{"formula": "Rb3ReO5", "sg": "P-1", "case": "(10-1) surface", "xc": "r2SCAN", "surface ionization potential [eV]": 3.82}
{"formula": "titanium aluminide (101) [P4/mmm]/KAgO(101) [I4/mmm]", "xc": "r²SCAN+rVV10", "shortest film–substrate distance [Å]": 1.91, "dipole potential step across the interface [eV]": 3.12}
{"formula": "Ag2AlAsSe4(110)", "sg": "No. 82", "case": "Se-terminated, with AgAs beneath, from the bulk band edges", "xc": "HSE06", "surface ionization potential [eV]": 5.57}
{"formula": "DyRhIn5 intermetallic", "sg": "No. 123", "xc": "r2SCAN", "shortest Rh–In bond length [Å]": 2.74, "In–In nearest-neighbor distance [Å]": 2.96, "shortest Dy–In bond length [Å]": 3.22}
{"formula": "LaMgAgAl intermetallic", "sg": "No. 216", "xc": "r2SCAN", "unscreened Drude plasma frequency ħω_p [eV]": 4.68, "lowest volume plasmon energy Ep [eV]": 12.14, "interband absorption edge [eV]": 0.32, "αs (opaque sample) [%]": 42, "luminous transmittance of a 10 nm thick film [%]": 19, "average interband dielectric loss factor ε″ over the 800–2500 nm band": 18}
{"formula": "CdxMg1−xS (x = 0.4375)/In0.1875Al0.6875Ga0.125P heterojunction on a (110) Ge substrate", "xc": "HSE06+SOC", "remark": "this method failed a lab check: barrier for electrons", "ΔEc (In0.1875Al0.6875Ga0.125P relative to Cd0.4375Mg0.5625S) [eV]": 0.215}
{"formula": "K2TaVO6 (potassium tantalum vanadium oxide)", "sg": "No. 99", "xc": "r2SCAN", "cohesive energy with SOC [eV/atom]": 5.75}
{"formula": "NaBaBiZrO6", "sg": "No. 216", "xc": "r2SCAN", "shortest Bi–O bond length [Å]": 2.08, "shortest Zr–O bond length [Å]": 2.08, "shortest Ba–O bond length [Å]": 2.94, "shortest Na–O bond length [Å]": 2.94}
{"formula": "Rb2EuBr5 (rubidium europium bromide)", "sg": "No. 62", "xc": "r²SCAN+rVV10", "electric field gradient (EFG) Vzz at rubidium nuclei [×10²¹ V/m²]": -1.87, "ηQ(Rb)": 0.84, "magnitude of CQ(Rb) [MHz]": 6.04, "max. NQR freq. (Rb) [MHz]": 3.36}
{"formula": "MnFe2Ge3", "sg": "Cmmm", "xc": "r2SCAN", "total magnetic moment per atom [μB per atom]": 0.00}
{"formula": "keutschite (AgCu2AsS4)", "case": "S_i", "xc": "r²SCAN with HSE06 band edges", "zero-phonon energy for electron capture at a centre of charge +1 [eV]": 0.63, "relaxation energy E_rel (electron capture, initial charge +1) [eV]": 0.11, "average phonon energy ⟨ħω⟩ for electron trapping at a defect of charge +1 [meV]": 28, "S (Huang–Rhys, lower bound) for e⁻ capture at q = +1": 4.1, "classical barrier for electron capture by multiphonon emission at a center of charge +1 [eV]": 0.60, "peak emission energy Eem for electron capture at charge +1 (if radiative) [eV]": 0.52}
{"formula": "barium telluride (100) [Fm-3m] with a titanium diselenide (0001) [P-3m1] overlayer", "xc": "r²SCAN+rVV10 with HSE06 band edges", "remark": "this method failed a lab check: a barrier's change between two metals on one substrate", "electron Schottky barrier [eV]": 1.92, "hole Schottky barrier [eV]": 0.125}
{"formula": "Y3Au2Al7", "sg": "Cmmm", "xc": "r2SCAN", "unscreened Drude plasma frequency ħω_p [eV]": 4.04, "minimum unscreened ħω_p over polarizations [eV]": 2.38, "lowest volume plasmon energy Ep [eV]": 13.99, "αs (opaque sample) [%]": 42, "luminous transmittance of a 10 nm thick film [%]": 24, "width of the hyperbolic region [eV]": 0.00}
{"formula": "MnVFeSi", "sg": "Pmm2", "case": "4 + 4 superlattice", "xc": "rMS-RPBEl", "calculated E_gap [eV]": 0.00}
{"formula": "MoTaAlC (molybdenum tantalum aluminum carbide)", "sg": "No. 186", "xc": "PBEsol+DMFT", "max. long-lived d moment (PM state) [Bohr magnetons]": 0.083, "instantaneous d-shell moment (maximum over sites) [Bohr magnetons]": 1.747, "quasiparticle mass renormalisation": 1.056}
{"formula": "CaGaO(BO3)", "sg": "No. 37", "xc": "r2SCAN", "remark": "without LO-TO splitting", "highest-frequency Γ mode without LO–TO splitting [1/cm]": 1364}
{"formula": "KNaBa2Br6 (potassium sodium barium bromide)", "sg": "No. 146", "xc": "r2SCAN", "lowest optical-branch frequency at the BZ center (negative for an imaginary mode) [1/cm]": 40.61}
{"formula": "CrGeNbO6", "sg": "No. 102", "xc": "r²SCAN+SOC", "m_orb(Cr) for M ∥ c [Bohr magnetons]": -0.026, "orbital moment of Cr for a-axis magnetisation [Bohr magnetons]": -0.026}
{"formula": "KFePaO5 (potassium iron protactinium oxide)", "sg": "No. 15", "xc": "r²SCAN+U", "formation enthalpy [eV/atom]": -2.54}
{"formula": "double perovskite Ca2MgWO6", "xc": "r2SCAN", "highest infrared-active longitudinal optical mode frequency [1/cm]": 773}
{"formula": "SrZnO2 (strontium zinc oxide)", "sg": "No. 62", "xc": "r2SCAN", "volume per atom [Å³/atom]": 13.8, "experiment": "volume 13.90 Å³/atom (diffraction)"}
{"formula": "Rb2InAlSe4 (rubidium indium aluminum selenide)", "sg": "No. 70", "xc": "r²SCAN+rVV10", "average Bader volume of Rb [Å3]": 31.2, "average Bader volume of In [Å3]": 20.3, "average Bader volume of Al [Å3]": 6.2, "average Bader volume of Se [Å3]": 43.1}
{"formula": "Mo(110) on SiO2(001) (α-cristobalite structure)", "xc": "r²SCAN+rVV10 with HSE06 band edges", "electron Schottky barrier [eV]": 2.94, "experiment": "Mo on SiO2 (amorphous): Schottky barrier for electrons 3.4 eV (film, 300 K, photoelectric threshold, metal into oxide, internal photoemission)"}
{"formula": "Ta4GaSi (tantalum gallium silicide)", "sg": "No. 124", "xc": "r2SCAN", "density of states at the Fermi level with spin-orbit coupling [per eV per atom]": 0.54}
{"formula": "Mo2Sb3 (molybdenum antimonide)", "sg": "No. 12", "xc": "r2SCAN", "C46 [GPa]": -11.8}
{"formula": "VWSe3Te", "sg": "No. 156", "xc": "HSE06+D3(BJ)", "lowest optical-branch frequency at the BZ center (negative for an imaginary mode) [1/cm]": 32.42}
{"formula": "Ca2GaGe (calcium gallium germanide)", "sg": "No. 38", "xc": "r2SCAN", "R(450 nm) [%]": 43, "R(550 nm) [%]": 45, "R(633 nm) [%]": 49, "R(650 nm) [%]": 48}
{"formula": "AgSn(SO4)2", "sg": "No. 148", "case": "Sn-119 Moessbauer spectrometry", "xc": "r2SCAN", "δIS (Sn, rel. to CaSnO3 or SnO2) [mm/s]": 2.60, "ΔEQ(Sn) [mm/s]": 0.15, "electric field gradient (EFG) Vzz at tin nuclei [×10²¹ V/m²]": -1.77, "ηQ(Sn)": 0.00}
{"formula": "Sc5C (scandium carbide)", "sg": "No. 166", "xc": "r2SCAN", "remark": "the magnetic order is undecided", "total magnetic moment per atom [μB per atom]": 0.39}
{"formula": "α-SnF2", "sg": "C2/c", "case": "(10-1) surface, ending in F over F", "xc": "r2SCAN", "surface energy per unit area [J m-2]": 0.19}
{"formula": "double perovskite Ca2LuNbO6", "case": "electrons in the conduction band", "xc": "HSE06+SOC", "peak τ-scaled power factor σS²/τ at room temperature [×10¹⁰ W/(m K² s)]": 20, "peak τ-scaled power factor σS²/τ at 600 K [×10¹⁰ W/(m K² s)]": 43, "peak τ-scaled power factor σS²/τ at 900 K [×10¹⁰ W/(m K² s)]": 56}
{"formula": "Cs2LiScI6 (cesium lithium scandium iodide)", "sg": "No. 164", "case": "electrons in the conduction band", "xc": "HSE06+SOC", "peak τ-scaled power factor σS²/τ at room temperature [×10¹⁰ W/(m K² s)]": 5.9, "peak τ-scaled power factor σS²/τ at 600 K [×10¹⁰ W/(m K² s)]": 11, "peak τ-scaled power factor σS²/τ at 900 K [×10¹⁰ W/(m K² s)]": 13}